Simulation summary

MgKBO₃ in P2₁3 / DFT (r2SCAN) / volume 13.2 Å³ per atom; vs experimental value: volume = 13.30 Å³/atom (295 K, diffraction)
Ni₂Ge in P6₃/mmc, (112̄0)-plane biaxial strain: -0.5% / DFT (r2SCAN) / density of states within about 0.2 eV of the Fermi level 0.579 states/eV per atom / energy relative to the unstrained cell 0.421 meV/atom / mean in-plane stress, positive in tension -1.282 GPa
SrSnF6 in P312 / DFT (r2SCAN) / shear modulus 11.4 GPa / Young's modulus 29.8 GPa / Poisson ratio 0.31 / density 3.89 g/cm³ / hydrostatic bulk modulus 22.4 GPa / universal anisotropy index 14
K2BaThO4 in P2/m / DFT (r2SCAN) / field gradient Vzz (Ba) 22.3 ×10²¹ V/m² / field gradient's asymmetry (Ba) 0.80 / quadrupole coupling size (Ba) 127 MHz / highest NQR line (Ba) 70.0 MHz / field gradient Vzz (Th) 51.7 ×10²¹ V/m² / field gradient's asymmetry (Th) 0.24